Computed values

| compound | space group | case | method | remark | result | experiment |
|---|---|---|---|---|---|---|
| Pd₂Rh | I4/mmm | - | r²SCAN | - | lattice parameter a 2.736 Å; c lattice constant 11.78 Å | - |
| Al₄Ni₅W | P4/mmm | - | r²SCAN | - | lattice parameter a 2.796 Å; c lattice constant 15.29 Å; density ρ 8.128 g cm⁻³; average nearest-neighbour interatomic distance 2.482 Å; minimum first-shell distance around W 2.635 Å; longest W bond length in the first coordination shell 2.796 Å | - |
| TiHf₂Te₆ | C2/m | (100) in-plane biaxial strain of +1% | r2SCAN+D3(BJ) | - | lattice parameter a 17.65 Å; b-axis lattice constant 3.937 Å; c lattice constant 8.361 Å; density ρ 7.031 g cm⁻³; average nearest-neighbour interatomic distance 2.826 Å; minimum first-shell distance around Ti 2.794 Å | - |
| V | Im-3m | - | PBE+D3 | - | lattice parameter a 2.951 Å | a = 3.024 Å (A2, 298 K) |
| Mg2PbMnO6 | R3 | In substituting for Mg (site 1 of 2), 1 in 8 | r²SCAN | - | lattice parameter a 5.227 Å; c lattice constant 13.99 Å; ⟨d⟩ from the doped site to its 6 NNs 2.151 Å; volumetric strain based on volume per atom 2.678 % | - |
| In₃AsSb₂ | P4̄m2 | Si substituting for In (SiIn) (site 3 of 4), 1 in every 12 substituted | r²SCAN | - | lattice parameter a 4.538 Å; c lattice constant 18.87 Å; ⟨d⟩ from the doped site to its 4 NNs 2.533 Å; volumetric strain based on volume per atom -1.693 % | - |
| InAl4P3As2 | I-4m2 | - | r²SCAN | - | lattice parameter a 3.985 Å; c lattice constant 28.24 Å; density ρ 3.448 g cm⁻³; average nearest-neighbour interatomic distance 2.424 Å | - |
| VRh3 | Pm-3m | In substituting for V, 1 in 8 | r²SCAN | - | lattice parameter a 3.798 Å; ⟨d⟩ from the doped site to its 12 NNs 2.761 Å; volumetric strain based on volume per atom 1.486 % | - |
| CdIn2O4 | I41/amd | Ca substituting for Cd, 1 in 4 | r²SCAN | - | lattice parameter a 6.520 Å; c lattice constant 9.222 Å; ⟨d⟩ from the doped site to its 4 NNs 2.232 Å; volumetric strain based on volume per atom 0.663 % | - |
| Ni₂PdSc₃ | P4/mmm | Co substituting for Ni (CoNi), 1 in every 8 substituted | r²SCAN | - | lattice parameter a 3.182 Å; c lattice constant 9.647 Å; ⟨d⟩ from the doped site to its 8 NNs 2.725 Å; volumetric strain based on volume per atom -0.370 % | - |
| ZnMn₂V | P4/mmm | - | r²SCAN | doubtful | lattice parameter a 3.094 Å; c lattice constant 5.831 Å; density ρ 6.729 g cm⁻³; average nearest-neighbour interatomic distance 2.619 Å; average nearest-neighbor distance around Zn (CN = 14) 2.814 Å | - |
| BaSbGaS4 | P21/m | Zn substituting for Ga, 1 in 4 | PBEsol | - | lattice parameter a 6.789 Å; b-axis lattice constant 6.542 Å; c lattice constant 8.399 Å; ⟨d⟩ from the doped site to its 4 NNs 2.296 Å; volumetric strain based on volume per atom -1.359 % | - |
| Ga2Al5P5As2 | Cm | - | PBEsol | - | lattice parameter a 17.00 Å; b-axis lattice constant 3.908 Å; c lattice constant 9.559 Å | - |
| Al₆CuIr | P4/mmm | - | r²SCAN | - | lattice parameter a 3.849 Å; c lattice constant 7.825 Å | - |
| YbTl3 | - | (111) film, about 8 Å thick | PBEsol | - | lattice parameter a 6.654 Å; average nearest-neighbour interatomic distance 3.298 Å; thickness excluding van der Waals radii 5.630 Å | - |
| Al₅CuTi₄ | P3m1 | Cd substituting for Al (CdAl) (site 4 of 5), 1 in every 20 substituted | r²SCAN | - | lattice parameter a 2.884 Å; c lattice constant 22.36 Å; ⟨d⟩ from the doped site to its 12 NNs 2.850 Å; volumetric strain based on volume per atom 0.953 % | - |
| RuSrO₃ | I4/mcm | (110) in-plane biaxial strain of -0.5% | r²SCAN | - | lattice parameter a 5.510 Å; c lattice constant 7.937 Å; density ρ 6.524 g cm⁻³; average nearest-neighbour interatomic distance 2.092 Å; minimum first-shell distance around O 1.971 Å; longest O bond length in the first coordination shell 1.986 Å | unstrained RuSrO3 (orthorhombic perovskite, Pnma): density 6518 kg/m³ |
| Cu₂AgRu | - | (112̄0) thin film, ≈8-Å-thick layer | PBEsol | - | lattice parameter a 4.593 Å; b-axis lattice constant 8.768 Å; average nearest-neighbour interatomic distance 2.479 Å; thickness excluding van der Waals radii 7.113 Å | - |
| NbTa₂N₃ | P6̄ | - | r²SCAN | - | lattice parameter a 5.215 Å; c lattice constant 2.915 Å; density ρ 12.02 g cm⁻³; average nearest-neighbour interatomic distance 2.081 Å; minimum first-shell distance around N 2.036 Å; longest N bond length in the first coordination shell 2.182 Å | - |
| In₂SrO₄ | Pnma | - | PBE0 | - | lattice parameter a 9.840 Å; b-axis lattice constant 3.268 Å; c lattice constant 11.509 Å | a = 9.809, b = 3.265, c = 11.449 Å (diffraction, on the paper's own axes) |
| crednerite (MnCuO₂) | - | - | revTPSS | - | lattice parameter a 5.519 Å; b-axis lattice constant 2.867 Å; c lattice constant 5.899 Å; angle between the a and c axes 103.14 degrees | a = 5.592, b = 2.883, c = 5.892 Å (on the paper's own axes) |
| L12 Al₃Ti | Pm3̄m | Ga substituting for Al (GaAl), 1 in every 48 substituted | r²SCAN | - | lattice parameter a 3.955 Å; ⟨d⟩ from the doped site to its 12 NNs 2.798 Å; volumetric strain based on volume per atom -0.062 % | - |
| Ga₂In₃BSb₆ | P3m1 | (112̄0) in-plane biaxial strain of +2% | r²SCAN | - | lattice parameter a 4.447 Å; c lattice constant 22.16 Å; density ρ 5.456 g cm⁻³; average nearest-neighbour interatomic distance 2.646 Å; minimum first-shell distance around In 2.782 Å; longest In bond length in the first coordination shell 2.870 Å | - |
| LiS₈ | P1̄ | at p = 6 GPa | rVV10 | - | lattice parameter a 4.925 Å; b-axis lattice constant 6.178 Å; c lattice constant 5.975 Å; density ρ 2.639 g cm⁻³; average nearest-neighbour interatomic distance 1.967 Å; minimum first-shell distance around S 1.908 Å | - |